Computed values

Sc3GaO (Pmmm)
functional: r2SCAN+D3(BJ)-ATM
density of states within about 0.2 eV of the Fermi level: 0.494 states/eV per atom
Drude plasma energy (mean over directions): 3.379 eV
resistivity times mean free path, ρλ (mean over directions): 17.53 10⁻¹⁶ Ω m²
energy relative to the Pm-3m structure: 97.70 meV/atom

Mn(NO3)2 (Pa-3)
functional: r2SCAN+U
volume: 12.5 Å³ per atom
experiment: volume = 11.85 Å³/atom (diffraction)